DFT results

When Pd5B2 in C2/c is calculated with DFT (r2SCAN), the atomic volume is 12.4 Å³/atom. In experiments on it, the volume is 12.29 Å³/atom (diffraction).
When amorphous 83.7SiO₂–9.9Al₂O₃–6.4Y₂O₃ (mol%) is calculated with hybrid DFT (HSE06) (remark: a learned potential made the glass), the theoretical bandgap energy with band tails included is 5.701 eV.